Benchmark for wurtzite BeO (P63mc)

Heat capacity at 300 K: measured: 25.56 J/(mol K) (heat capacity, alpha, 298.15 K); 25.6 J/(mol K) (heat capacity, 298.15 K, evaluated compilation) | calculated: PBE 26.32 J/(K mol BeO); PBEsol 25.88 J/(K mol BeO); r2SCAN, quasi-harmonic to first order, at constant pressure 25.6 J/(K mol BeO); r2SCAN 25.76 J/(K mol BeO); PBEsol, quasi-harmonic to first order, at constant pressure 26.4 J/(K mol BeO); PET-OMAD-S (machine-learned potential) 26.5 J/(K mol BeO)
Transverse speed of sound: measured: 7.411 km/s (wurtzite, 298 K, Hill average of single-crystal elastic constants, ultrasonic pulse); 7.345 km/s (bromellite, polycrystal, 298 K, ultrasonic interferometry); 7.03 km/s (ceramic, Thermalox grade, sample density 2.84 g/cm3) | calculated: PET-OMAD-S (machine-learned potential) 6.889 km/s; BEEF-vdW 7.37 km/s; LDA 7.23 km/s; r2SCAN 7.385 km/s; vdW-DF-cx 7.17 km/s; AM05 7.15 km/s; SCAN 7.42 km/s; PBE 7.208 km/s; PBE+D3 7.23 km/s; optB86b-vdW 7.24 km/s; LAK 7.55 km/s; rVV10 7.28 km/s; PBEsol 7.149 km/s; r2SCAN, from the elastic constants 7.42 km/s
Entropy at 300 K: measured: 13.77 J/(mol K) (standard entropy, alpha, 298.15 K); 3.4 cal/(mol K) (standard entropy, 298 K); 14.14 J/(mol K) (standard entropy, 298.15 K); 3.37 cal/(mol K) (standard entropy, bromellite, 298 K) | calculated: PBE 14.43 J/(K mol BeO); PET-OMAD-S (machine-learned potential) 14.85 J/(K mol BeO); PBEsol 14.2 J/(K mol BeO); r2SCAN 13.82 J/(K mol BeO)
Thermal expansion at 300 K: measured: 6.8 10⁻⁶/K (298 to 573 K, ceramic of 2.80 g/cm3); 8 10⁻⁶/K (ceramic, sintered substrate) | calculated: r2SCAN, quasi-harmonic to first order 4.7 10⁻⁶/K; r2SCAN, fully quasi-harmonic 4.8 10⁻⁶/K; r2SCAN 4.553 10⁻⁶/K; PBEsol, quasi-harmonic to first order 4.9 10⁻⁶/K; PBEsol 4.341 10⁻⁶/K; PBEsol, fully quasi-harmonic 4.9 10⁻⁶/K; PBE 4.809 10⁻⁶/K; PET-OMAD-S (machine-learned potential) 5.045 10⁻⁶/K
Electronic dielectric constant: measured: 3 (optical dielectric constant); 2.95 (wurtzite) | calculated: r2SCAN+D3(BJ)-ATM 2.946; PBE0 2.93; LDA 3.101; r2SCAN with independent particles and HSE06's gap, on the r2SCAN structure 2.81; PBE+D3 3.09; HSE06 2.93; PBE 3.095; r2SCAN, on the r2SCAN+D4 structure 2.95; r2SCAN 2.95; PBEsol 3.124; r2SCAN+D3(BJ) 2.946; r2SCAN with independent particles and r2SCAN's gap, on the r2SCAN structure 2.93; HSE06+D3 2.93; r2SCAN, on the r2SCAN+rVV10 structure 2.95
Young's modulus: measured: 380 GPa (hexagonal); 345 GPa; 300 GPa (ceramic of density 2.80); 386 GPa (298 K) | calculated: r2SCAN+D3 408 GPa; HSE06 402 GPa; PBE 370.7 GPa; r2SCAN+rVV10 403 GPa; rVV10 374 GPa; optB88-vdW 383 GPa; rev-vdW-DF2 379 GPa; revPBE 360 GPa; RPBE 357 GPa; PBEsol 373.9 GPa; r2SCAN 402 GPa; LDA 397 GPa; r2SCAN+U 402 GPa; PBE0 402 GPa